Computed values

Calculations on BiSr$_{2}$PoO$_{6}$ in P2$_{1}$/c with r2SCAN yield a V$_{zz}$ at the Sr nucleus of -5.43 ×10²¹ V/m², a strontium electric field gradient (EFG) asymmetry parameter of 0.27, a magnitude of C$_{Q}$(Sr) of 40.0 MHz, a highest Sr NQR frequency of 6.63 MHz, a V$_{zz}$ at the Bi nucleus of 4.15 ×10²¹ V/m² and a bismuth electric field gradient (EFG) asymmetry parameter of 0.82.
Calculations on Al3NPSb in P3m1 with HISS yield a computed band gap of 0.00 eV.
Calculations on BaGeB$_{2}$O$_{6}$ in R$\bar{3}$ (T = 300 K) with r2SCAN yield a frequency at 50% cumulative lattice thermal conductivity of 59 cm⁻¹ and a frequency at 90% cumulative lattice thermal conductivity of 224 cm⁻¹.
With r2SCAN, we obtain for CuAu-ordered copper indium disulfide in P$\bar{4}$m2 (remark: without LO-TO splitting) a highest phonon wavenumber at q = 0 (without LO–TO splitting) of 306 cm⁻¹. When CuInS2 (I-42d) is measured, the highest zone-centre phonon is 328 cm⁻¹ (infrared spectroscopy).
With r2SCAN+rVV10, we obtain for WTeSe in C2/m a V$_{zz}$ at the W nucleus of -16.4 ×10²¹ V/m², a tungsten electric field gradient (EFG) asymmetry parameter of 0.64, a V$_{zz}$ at the Te nucleus of 33.8 ×10²¹ V/m², a tellurium electric field gradient (EFG) asymmetry parameter of 0.89, a V$_{zz}$ at the Se nucleus of -6.15 ×10²¹ V/m² and a selenium electric field gradient (EFG) asymmetry parameter of 0.34.
Calculations on Y2Co3NiAs4 in P-4m2 with r2SCAN with spin–orbit coupling yield a Ni orbital moment for magnetization along the c axis of 0.024 Bohr magnetons and a m$_{L}$(Ni) with spins along the a direction of 0.006 Bohr magnetons.
Calculations on the (100) surface plane of yttrium gallium nitride YGaN$_{2}$ in Pmc2$_{1}$ with r2SCAN yield a surface energy per unit area of 1.23 J m⁻².
With PBEsol, we obtain for TiMo$_{6}$Ga intermetallic in Amm2 (remark: without LO-TO splitting) a highest phonon wavenumber at q = 0 (without LO–TO splitting) of 292 cm⁻¹.
With r2SCAN+rVV10 with HSE06 band edges, we obtain for a strontium substitutional on silver (SrAg) in SnCdAg$_{2}$Se$_{2}$S$_{2}$ in Fmm2 (under the most favorable growth conditions for the defect) an energy of defect formation with the Fermi level at the gap centre of 1.25 eV.
Calculations on the iron indium selenide Fe$_{2}$InSe$_{2}$ in I4/mmm with PBEsol yield a density of 6.741 g/cm3, an average nearest-neighbour interatomic distance of 2.598 angstrom, a lattice constant a of 3.590 angstrom, a c lattice constant of 14.70 angstrom and an average nearest-neighbor distance at the 12-coordinate In site of 3.363 angstrom.
Calculations on the titanium nickel phosphide TiNiP in P6$_{3}$/mmc with LDA yield a cell volume per atom of 12.5 A^3/atom.
With r2SCAN+rVV10, we obtain for the cobalt platinum selenide CoPtSe$_{4}$ in P2/m (-3% strain applied along the [010] axis) a lowest zone-centre optic mode frequency (negative when imaginary) of 115.4 cm⁻¹.
With LDA, we obtain for the (001) surface plane of scandium selenide Sc$_{3}$Se in Cmcm (film 8.5 angstroms in thickness) (remark: doubtful: it includes the strain energy of another functional's geometry) a surface energy per unit area of 1.65 J m⁻².
Calculations on the indium gallium aluminum phosphide In$_{2}$Ga$_{2}$AlP$_{5}$ in R3m with r2SCAN yield a lowest zone-centre optic mode frequency (negative when imaginary) of 44.95 cm⁻¹, a Tr(κ$_{L}$)/3 at 300 K of 32.72 W/m·K, a lattice thermal conductivity perpendicular to the c axis at 300 K of 37.71 W/m·K and an orientation-averaged phonon thermal conductivity at 300 K for isotopically pure material of 33.34 W/m·K.
Calculations on Ag2HgMnCl6 in R3 with r2SCAN+U+rVV10 yield a ΔH$_{f}$ of -0.93 eV per atom.
With r2SCAN, we obtain for FeAlSi in I4mm an elastic constant C$_{11}$ of 233 GPa, an elastic constant C$_{12}$ of 141 GPa, an elastic constant C$_{13}$ of 115 GPa, an elastic constant C$_{33}$ of 267 GPa, an elastic constant C$_{44}$ of 169 GPa and an elastic constant C$_{66}$ of 131 GPa.
With r2SCAN, we obtain for the thallium lutetium sulfide TlLuS$_{2}$ in R$\bar{3}$m a K$_{0}$ of 52 GPa.
Calculations on a neutral platinum vacancy (VPt) (site 3 of 4) in Hf$_{2}$Pt$_{9}$Bi intermetallic in P4/mmm (calculated in a cell of 24 atoms) with HSE06 yield a density of states within about 0.4 eV of the Fermi energy of 0.281 states/eV per atom.
Calculations on ZrTe in P4/nmm with optB88-vdW yield a cell volume per atom of 26.4 A^3/atom. Measurements on ZrTe (P-6m2) find a volume of 23.68 Å³/atom (diffraction).
Calculations on K$_{2}$GeBr$_{2}$Cl$_{2}$ in I4/mmm with r2SCAN+rVV10 yield an energy above the ground-state hull of 40 meV per atom, a cohesive energy of 3.18 eV per atom and a density of 2.93 g/cm3.
With r2SCAN, we obtain for the (111) surface plane of HfRuIrGa intermetallic in F$\bar{4}$3m (terminated by a half-occupied layer of Ru over Hf) a vacuum work function of 3.76 eV.
With r2SCAN with HSE06 band edges, we obtain for a phosphorus-on-sulfur antisite (PS) in Ga$_{4}$CdP$_{4}$S in R3m an acceptor ionization energy (-/0) of 0.06 eV and a transition level ε(-/0) measured down from the CBM of 2.30 eV.
With r2SCAN, we obtain for orthorhombic Y$_{3}$Ge$_{5}$ (T = 300 K) (remark: metallic, and in good metals electrons carry most of the heat; the lattice part leaves out scattering by electrons, so may be too high) a carrier thermal conductivity at 300 K according to the Wiedemann–Franz law of 6.0 W/m·K, a κ$_{lat}$ of 1.3 W/m·K, a k$_{L}$ (no isotope scattering) of 1.3 W/m·K, a lattice thermal conductivity of a polycrystal with 100 nm grains of 1.1 W/m·K, a phononic thermal diffusivity of 0.72 mm²/s, a constant-volume heat capacity of 1.85 MJ/(m³ K) and an anharmonic phonon linewidth as a percentage of phonon frequency (weighted by heat capacity) of 2.8.
With PBEsol, we obtain for the cesium rubidium iridium selenide CsRb$_{2}$Ir$_{3}$Se$_{6}$ in Cm a ΔH$_{f}$ of -0.61 eV per atom.
Calculations on the titanium gallium antimonide TiGaSb in P4/nmm with r2SCAN yield an ε$_{2}$^inter(0.5 eV) of 59, an ε$_{2}$^inter(0.75 eV) of 35, an ε$_{2}$^inter(1 eV) of 25, an ε$_{2}$^inter(1.25 eV) of 24, an ε$_{2}$^inter(1.5 eV) of 18 and an ε$_{2}$^inter(2 eV) of 16.
Calculations on the strontium lanthanum tungsten oxide SrLa$_{2}$WO$_{7}$ in P2$_{1}$/c with r2SCAN yield a La 5d electron count per atom (filled states) of 1.1, a mean energy of the filled lanthanum 5d states measured from the valence band edge of -2.25 eV, a La 4f electron count per atom (filled states) of 0.2, a mean energy of the filled lanthanum 4f states measured from the valence band edge of -1.22 eV, a W 5d electron count per atom (filled states) of 3.0 and a mean energy of the filled tungsten 5d states measured from the valence band edge of -4.13 eV.
With r2SCAN, we obtain for Ho$_{4}$N$_{2}$S$_{3}$ in C2/m (remark: 4f levels left out) an energy above the ground-state hull of 0.0 meV per atom and a density of 6.97 g/cm3.
Calculations on stannite ZnCu$_{2}$SiTe$_{4}$ with r2SCANh yield a ΔH$_{f}$ of -0.28 eV per atom.
Calculations on the indium gallium nitride InGaN$_{2}$ in Pna2$_{1}$ with r2SCAN with the gap of HSE06, with independent particles yield a thin-film extinction coefficient (k) at λ = 193 nm of 1.15 and a n (film, λ = 193 nm) of 2.50.
Calculations on electrons in LaSeF in P63/mmc with r2SCAN with spin–orbit coupling yield a Seebeck coefficient (1e+18 cm⁻³ doping, 300 K) of -392 uV/K, a Seebeck coefficient (1e+19 cm⁻³ doping, 300 K) of -203 uV/K and a Seebeck coefficient (1e+20 cm⁻³ doping, 300 K) of -65 uV/K.
Calculations on CsAlH in R-3m with r2SCAN+rVV10 yield an average volume of cesium atoms by Bader partitioning of 38.9 Å3, an average volume of aluminum atoms by Bader partitioning of 26.3 Å3 and an average volume of hydrogen atoms by Bader partitioning of 13.3 Å3.
Calculations on the yttrium silver magnesium fluoride YAgMgF$_{6}$ in P4$_{2}$nm with r2SCAN yield a high-frequency dielectric constant ε$_{∞}$ of 2.26, an ε$_{ion}$ of 4.44, an optical refractive index of 1.50, an optical anisotropy Δn of 0.035, an electronic zero-frequency reflectivity R(0) of 0.040 and an electronic polarizability α$_{e}$ of 9.27 Å³ per formula unit.